Simulation summary

1. full-Heusler Fe$_{2}$GaTa: r²SCAN volume 13.3 Å³/atom
2. fluorite-type platinum dialuminide (Fm-3m, cubic): HSE formation energy -1.01 eV/atom [experiment: formation enthalpy -252 kJ/mol (quoted from the de Boer and Pretorius compilations)]